NaTl2ScF6 (#225) by r²SCAN, harmonic, at constant volume => harmonic heat capacity CV at 298 K (r2SCAN) 225 J/(mol K)
Ag3InCl8 (#12) by r²SCAN+rVV10 => E_hull 27 meV atom⁻¹, crystal binding energy relative to isolated atoms 2.76 eV/atom, N(EF) 0.46 per eV per atom, bare Sommerfeld coefficient 13.0 mJ/(mol K²), D_calc 4.15 g/cm3
CrSiTe4 (#12) by r²SCAN+rVV10 => E_hull 93 meV atom⁻¹, crystal binding energy relative to isolated atoms 3.28 eV/atom, N(EF) 0.28 per eV per atom, bare Sommerfeld coefficient 4.02 mJ/(mol K²), D_calc 6.17 g/cm3, E_form (SOC) -0.181 eV/atom
LiYSn (#62) by r²SCAN => E_hull 0.0 meV atom⁻¹, crystal binding energy relative to isolated atoms 3.76 eV/atom, N(EF) 0.17 per eV per atom, bare Sommerfeld coefficient 1.20 mJ/(mol K²), D_calc 5.11 g/cm3, E_form (SOC) -0.774 eV/atom
Gd2GeO5 (#62) by r²SCAN => vibrational entropy at 50 K 12.0 J/(mol K), vibrational entropy at 100 K 43.2 J/(mol K), vibrational entropy at 200 K 109.6 J/(mol K), vibrational entropy at 298 K 166.4 J/(mol K), vibrational entropy at 600 K 287.2 J/(mol K), vibrational entropy at 1000 K 384.8 J/(mol K)
MnP-type PtGe (#62) by r²SCAN with the coupling to phonons => r2SCAN Sommerfeld coefficient 1.51 mJ/(mol K²) [experiment: Sommerfeld coefficient = 1.39 mJ/(mol K²) (below 6 K, from the heat capacity, on a polycrystal)]
HfZrMoIr (#216) by PBEsol+DMFT => Sommerfeld coefficient γ 12.260 mJ/(mol K²)
quaternary Heusler MnFeCoGa (F-43m) by r²SCAN => E_hull 161 meV atom⁻¹, crystal binding energy relative to isolated atoms 3.94 eV/atom, N(EF) 0.44 per eV per atom, bare Sommerfeld coefficient 4.12 mJ/(mol K²), D_calc 8.19 g/cm3